r²SCAN predicts that Sr3RhZn3 (C2/m, no. 12) has an energy above hull of 20 meV/atom, a cohesive energy of 2.48 eV/atom, a states at Fermi level of 0.62 per eV per atom, an unenhanced Sommerfeld coefficient of 10.29 mJ/(mol K²) and a density of 4.91 g/cm³.

PBEsol+DMFT predicts that Pd2GeSi (Fm-3m, no. 225) has an electronic heat capacity coefficient γ of 3.868 mJ/(mol K²).

r2SCAN+rVV10 predicts that Ag8BiTe6 (R-3, no. 148) has an energy above hull of 39 meV/atom, a cohesive energy of 2.93 eV/atom, a states at Fermi level of 0.47 per eV per atom, an unenhanced Sommerfeld coefficient of 16.5 mJ/(mol K²), a density of 7.94 g/cm³ and a formation energy with spin-orbit coupling of -0.058 eV/atom.

r2SCAN+rVV10 gives Ga2S3 (Cm) an isochoric heat capacity (50 K) of 28.5 J/(mol K), an isochoric heat capacity (100 K) of 60.0 J/(mol K), an isochoric heat capacity (200 K) of 96.5 J/(mol K), an isochoric heat capacity (298 K) of 110.0 J/(mol K), an isochoric heat capacity (600 K) of 121.0 J/(mol K) and an isochoric heat capacity (1000 K) of 123.5 J/(mol K). As measured, Ga2S3 (monoclinic ordered metal-deficient zinc blende, Cc) has a heat capacity of 112.6 J/(mol K) (powder, 298 K, Tian-Calvet and relaxation calorimetry).

r²SCAN predicts that CaYAuZn (P4mm, no. 99) has an energy above hull of 50 meV/atom, a cohesive energy of 3.38 eV/atom, a states at Fermi level of 0.57 per eV per atom, an unenhanced Sommerfeld coefficient of 5.36 mJ/(mol K²), a density of 6.93 g/cm³ and a formation energy with spin-orbit coupling of -0.614 eV/atom.

r²SCAN predicts that Ba2RhO3F (P4/nmm) has a vibrational entropy (50 K) of 18.2 J/(mol K), a vibrational entropy (100 K) of 62.3 J/(mol K), a vibrational entropy (200 K) of 140.7 J/(mol K), a vibrational entropy (298 K) of 198.1 J/(mol K), a vibrational entropy (600 K) of 310.8 J/(mol K) and a vibrational entropy (1000 K) of 398.3 J/(mol K).

PET-OMAD-S (machine-learned potential) gives ZrSSe (Pnma) a lowest optical phonon at the zone centre (negative if imaginary) of 72.16 cm⁻¹, a mean linear thermal expansion coefficient at 300 K of 10.87 10⁻⁶/K, a mean Grüneisen parameter at 300 K of 1.360, a heat capacity at constant pressure at 300 K of 70.38 J/(mol K) and an entropy at 298.15 K of 93.99 J/(mol K).

r²SCAN predicts that Rh5IrZn4 (P4/mmm, no. 123) has an energy above hull of 53 meV/atom, a cohesive energy of 4.32 eV/atom, a states at Fermi level of 0.54 per eV per atom, an unenhanced Sommerfeld coefficient of 12.8 mJ/(mol K²), a density of 11.98 g/cm³ and a formation energy with spin-orbit coupling of -0.305 eV/atom.

PBEsol+DMFT predicts that the (100) surface of Ta2Co2Al (P4/mbm) (6.8 Å film) has an electronic heat capacity coefficient γ of 9.410 mJ/(mol K²).

PBEsol+DMFT gives the (110) Ti2CoZn surface (P4/mmm, no. 123) (6.3 Å film) an electronic heat capacity coefficient γ of 14.788 mJ/(mol K²).

PBEsol+DMFT gives Ti4In2CO (P-3m1, no. 164) an electronic heat capacity coefficient γ of 15.552 mJ/(mol K²).

r²SCAN gives Pu4PS3 (I4/mmm, no. 139) an energy above hull of 0.0 meV/atom, a cohesive energy of 5.19 eV/atom, a states at Fermi level of 0.80 per eV per atom, an unenhanced Sommerfeld coefficient of 15.04 mJ/(mol K²), a density of 10.03 g/cm³ and a formation energy with spin-orbit coupling of -2.005 eV/atom.

r2SCAN, harmonic, at constant volume predicts that Sr2Ag5Ga5 (Pmmm, no. 47) has a harmonic heat capacity at 298 K by r2SCAN of 292 J/(mol K).

r²SCAN gives Ni3Sn2 in which platinum replaces 1 of 12 nickel atoms a volume change on forming from the elements of -13.7 %, a heat of formation of -0.292 eV/atom and an energy above competing phases of 0.0072 eV/atom.

PBEsol+DMFT predicts that Mn2Al3 (I4/mmm, no. 139) has an electronic heat capacity coefficient γ of 46.730 mJ/(mol K²).

PBEsol+DMFT predicts that TiFeCoSi (F-43m) has an electronic heat capacity coefficient γ of 22.044 mJ/(mol K²).

r²SCAN gives Cu2HfTe3 (C2/m, no. 12) a vibrational entropy (50 K) of 37.2 J/(mol K), a vibrational entropy (100 K) of 101.4 J/(mol K), a vibrational entropy (200 K) of 191.4 J/(mol K), a vibrational entropy (298 K) of 248.4 J/(mol K), a vibrational entropy (600 K) of 351.0 J/(mol K) and a vibrational entropy (1000 K) of 427.2 J/(mol K).

r2SCAN+U+rVV10 predicts that Fr2VCl6 (I4/mmm, no. 139) has a vibrational entropy (50 K) of 71.1 J/(mol K), a vibrational entropy (100 K) of 156.6 J/(mol K), a vibrational entropy (200 K) of 280.8 J/(mol K), a vibrational entropy (298 K) of 362.7 J/(mol K), a vibrational entropy (600 K) of 514.8 J/(mol K) and a vibrational entropy (1000 K) of 628.2 J/(mol K).

r2SCAN+rVV10 gives La6AsSe5 (C2/m, no. 12) an energy above hull of 0.0 meV/atom, a cohesive energy of 5.72 eV/atom, a states at Fermi level of 0.54 per eV per atom, an unenhanced Sommerfeld coefficient of 15.2 mJ/(mol K²) and a density of 6.37 g/cm³.

PBEsol+DMFT gives VIrGa (P-62m, no. 189) an electronic heat capacity coefficient γ of 5.226 mJ/(mol K²).

r²SCAN gives AuIn2 in which zinc replaces 3 of 7 gold atoms a volume change on forming from the elements of 2.64 %, a heat of formation of -0.183 eV/atom and an energy above competing phases of -0.0052 eV/atom.

PET-OMat, harmonic, at constant volume, on a structure that the potential relaxed and DFT didn't gives GeIr2O7 (P42/mnm, no. 136) a harmonic heat capacity at 298 K by a learned potential of 181 J/(mol K).

r2SCAN+rVV10 predicts that La6PtP2S3 (C2/m, no. 12) has an energy above hull of 51 meV/atom, a cohesive energy of 6.02 eV/atom, a states at Fermi level of 0.56 per eV per atom, an unenhanced Sommerfeld coefficient of 15.8 mJ/(mol K²), a density of 6.20 g/cm³ and a formation energy with spin-orbit coupling of -2.030 eV/atom.

r²SCAN gives Ni3Sn in which aluminum replaces 2 of 6 tin atoms a volume change on forming from the elements of -13.0 %, a heat of formation of -0.229 eV/atom and an energy above competing phases of 0.024 eV/atom.